Simulation summary

a Pourbaix diagram (r2SCAN, with tabulated energies of ions and oxides) run on TiNiBe4 (space group P-6m2), pH: 7 finished: ΔG_pbx (pH 7, 1.23 V) = 5.65 eV atom⁻¹, fraction of non-O, non-H atoms dissolved or released as gas at pH 7 and 1.23 V = 17 %, volume of oxygen-bearing solid decomposition products relative to the original volume at 1.23 V and pH 7 = 1.4
a Pourbaix diagram (r2SCAN, with tabulated energies of ions and oxides) run on Sc2PtAu (space group P4/mmm), pH: 7 finished: ΔG_pbx (pH 7, 1.23 V) = 3.94 eV atom⁻¹, fraction of non-O, non-H atoms dissolved or released as gas at pH 7 and 1.23 V = 0.0 %, volume of oxygen-bearing solid decomposition products relative to the original volume at 1.23 V and pH 7 = 1.2